DFT results

At the PBEsol level, tetragonal SrPd2As2 in I4/mmm shows a formation energy of -0.80 eV per atom.
At the r2SCAN+rVV10 level, tetragonal CuZnBeInSe4 in I-4 shows a formation energy of -0.69 eV per atom.
At the r²SCAN level, hexagonal GaZr3N2 in P6_3/mmc shows a formation energy of -1.48 eV per atom.
According to r²SCAN, tetragonal In2NBi in P4/nmm has a formation energy of 0.25 eV per atom.
According to r²SCAN, ScCd7 in Cmcm has a formation energy of -0.13 eV per atom.
According to PBEsol+D3(BJ), Hg2Zn5S6Se in Cm (remark: doubtful: it includes the strain energy of another functional's geometry) has a formation energy of -0.63 eV per atom.
According to r2SCAN+U, triclinic CsK2Fe3(P2O7)2Cl in P-1 has a formation energy of -2.34 eV per atom.
According to r2SCAN+rVV10, triclinic C4H32N2O20P4Zn in P-1 has a formation energy of -1.10 eV per atom.
At the r²SCAN level, rhombohedral MgWMo2N6 in R3m shows a formation energy of -0.67 eV per atom.
At the HSE06 level, tetragonal GaAlNP in P-4m2 shows a formation energy of -0.53 eV per atom.
According to r²SCAN, monoclinic Li6Au5Zn in C2/m has a formation energy of -0.48 eV per atom.
At the HSE06+D3 level, cubic BePo in F-43m shows a formation energy of -0.10 eV per atom.
According to SOGGA11, monoclinic Hf4NbVC6 in C2/m has a formation energy of -1.09 eV per atom.
At the HSE06 level, monoclinic MgZn4Se3Te2 in Cm shows a formation energy of -0.86 eV per atom.
According to r2SCAN+U, CrSbO4 in Cmmm has a formation energy of -1.99 eV per atom.
At the r²SCAN level, monoclinic La2AuC2 in C2/c shows a formation energy of -0.53 eV per atom.
At the rev-vdW-DF2 level, Tl3AsS4 fangite shows a formation energy of -0.32 eV per atom.
At the MACE-MPA-0 (machine-learned potential) level, As8SeS5 in C2/m (remark: doubtful: it includes the strain energy of another functional's geometry) shows a formation energy of -0.03 eV per atom.
At the r²SCAN level, cubic BaNiSi in P2_13 shows a formation energy of -0.51 eV per atom.
According to r²SCAN, Hf3NiSi3 in C2/m has a formation energy of -0.89 eV per atom.
According to r²SCAN, hexagonal ScRu6P4 in P-6m2 has a formation energy of -0.79 eV per atom.
At the PBEsol level, MgSnF6 in P312 shows a formation energy of -2.90 eV per atom.
At the HSE06 level, orthorhombic In2Ga3BAs6 in Pmm2 shows a formation energy of -0.22 eV per atom.
According to vdW-DF-cx, Al2SiO5 in Cmcm (remark: doubtful: it includes the strain energy of another functional's geometry) has a formation energy of -3.03 eV per atom. Experiment gives Al2SiO5 (phase not stated) a formation enthalpy of -619.5 kcal/mol, or -3.358 eV/atom (298 K).
At the r2SCAN+SOC level, monoclinic P4SeTe5 in C2/m (remark: doubtful: it includes the strain energy of another functional's geometry) shows a formation energy of 0.21 eV per atom.
At the r²SCAN level, Co2Si-type Ni2Ge shows a formation energy of -0.26 eV per atom. In the lab, it shows a formation enthalpy of -111 kJ/mol.
According to vdW-DF-cx, rhombohedral AgBiP2Se6 in R-3 has a formation energy of -0.15 eV per atom.
At the r²SCAN level, monoclinic LaAg2InF8 in P2/m shows a formation energy of -2.77 eV per atom.
According to PET-OMat-S (machine-learned potential), monoclinic Sc6Zn6Sn2Si in C2/m has a formation energy of -0.44 eV per atom.
According to r2SCAN+rVV10, tetragonal Mg11HgAs8 in I4_1 has a formation energy of -0.68 eV per atom.
At the r²SCAN level, A15 Nb3Al in Pm-3n shows a formation energy of -0.23 eV per atom. Measurements on it find a formation enthalpy of -77 kJ/mol (powder, 298 K, Knudsen effusion vapour pressure).
According to r²SCAN, tetragonal Zr2Co2Pb in P4/mbm has a formation energy of -0.26 eV per atom.